DFT results

## CaPt3O6 in Cmmm
HSE06 results
calculated least direct gap: 1.11 eV
calculated band gap with spin-orbit coupling: 1.03 eV
calculated least direct gap with spin-orbit coupling: 1.03 eV

## K₅RhO₄F₂ in #38
r2SCAN results
calculated least direct gap: 1.23 eV

## BaAg2GeSe3S in P1
HSE06 results
calculated least direct gap: 1.13 eV
calculated band gap with spin-orbit coupling: 1.13 eV

## C24H16Cl4Cu2FeN8 in P-1
HSE06 results
calculated least direct gap: 3.08 eV
calculated band gap with spin-orbit coupling: 3.05 eV

## BaAl₂O(BO₃)₂ in #155
r2SCAN0 results
calculated least direct gap: 7.49 eV
density: 3.06 g/cm³
energy above competing phases: 17 meV/atom
experiment: optical gap = 6.19 eV

## zircon-type ScPO4 in I41/amd
HSE06 results
calculated least direct gap: 7.05 eV

## Rb₂CdPb in #63
HSE06+D3 results
calculated least direct gap: 0.54 eV
calculated band gap with spin-orbit coupling: 0.37 eV
density: 5.14 g/cm³
energy above competing phases: -19 meV/atom

## CsSiBO₄ in #33
HSE06 results
calculated least direct gap: 7.18 eV
calculated band gap with spin-orbit coupling: 7.17 eV

## cupric iodate (Cu(IO₃)₂) in #11
HSE06 results
calculated least direct gap: 3.73 eV
calculated band gap with spin-orbit coupling: 3.44 eV

## Na7Y2(P3O10)(P2O7)2 in P2/c
r2SCAN results
calculated least direct gap: 5.66 eV

## Mg₄W₂O₉ in #15
HSE06 results
calculated least direct gap: 1.68 eV

## K3(B12H12)Br in R-3m
HSE06 results
calculated least direct gap: 6.25 eV
calculated band gap with spin-orbit coupling: 6.09 eV

## LiBiGeS₄ in #126
HSE06 results
calculated least direct gap: 2.27 eV

## KCuPu₂S₄ in #63
HSE06 results
calculated least direct gap: 1.45 eV

## KUSe₄ in #12
HSE06 results
calculated least direct gap: 1.58 eV

## Hf₂N₂S in #164
HSE06 results
calculated least direct gap: 2.99 eV
calculated band gap with spin-orbit coupling: 1.76 eV

## Fr₂Rb₃AtO₆ in #12
HSE06 results
calculated least direct gap: 2.46 eV
calculated band gap with spin-orbit coupling: 2.48 eV
calculated least direct gap with spin-orbit coupling: 2.48 eV

## rock-salt lutetium(III) nitride
HSE06 results
calculated least direct gap: 1.63 eV
density: 11.66 g/cm³
energy above competing phases: -668 meV/atom
experiment: smallest direct gap = 1.55 eV (optical absorption edge), density = 11.59 g/cm³ (cubic, theoretical density)

## BaCu₃O₄ in #65
r2SCAN results
calculated least direct gap: 1.06 eV

## InGa2AlO6 in P21/m
HSE06 results
calculated least direct gap: 4.24 eV

## C₂₆H₄₂N₄ in #2
HSE06 results
calculated least direct gap: 4.00 eV
calculated band gap with spin-orbit coupling: 3.94 eV

## NaCe₄N₅ in #12
HSE06 results
calculated least direct gap: 0.37 eV

## Cs₂CeMg₃Cl₁₂ in #166
HSE06 results
calculated least direct gap: 2.25 eV
calculated band gap with spin-orbit coupling: 2.17 eV

## CoGeS₃ in #136
HSE06 results
calculated least direct gap: 3.02 eV

## Ba₃Gd₂O₅(O₂) in #12
HSE06 results
calculated least direct gap: 4.33 eV
calculated band gap with spin-orbit coupling: 4.30 eV

## BiSc₃Se₆ in #148
HSE06 results
calculated least direct gap: 2.27 eV
density: 5.03 g/cm³

## Lu₂BeS₄ in #62
HSE06 results
calculated least direct gap: 3.45 eV
calculated band gap with spin-orbit coupling: 3.39 eV

## KBiP2Se6 in P21
HSE06 results
calculated least direct gap: 2.64 eV
calculated band gap with spin-orbit coupling: 1.79 eV
calculated least direct gap with spin-orbit coupling: 1.88 eV

## C₁₄H₈Cl₃N₃O₅Pb in #2
r2SCAN+rVV10 results
calculated least direct gap: 3.05 eV
calculated band gap with spin-orbit coupling: 3.02 eV

## sulvanite-type copper vanadium telluride in #215
HSE06 results
calculated least direct gap: 1.34 eV
calculated band gap with spin-orbit coupling: 0.99 eV

## SrPu(PO₄)₂ in #12
HSE06 results
calculated least direct gap: 3.06 eV

## NaY₂PaS₆ in #146
r2SCAN+rVV10 results
calculated least direct gap: 2.35 eV
calculated band gap with spin-orbit coupling: 2.19 eV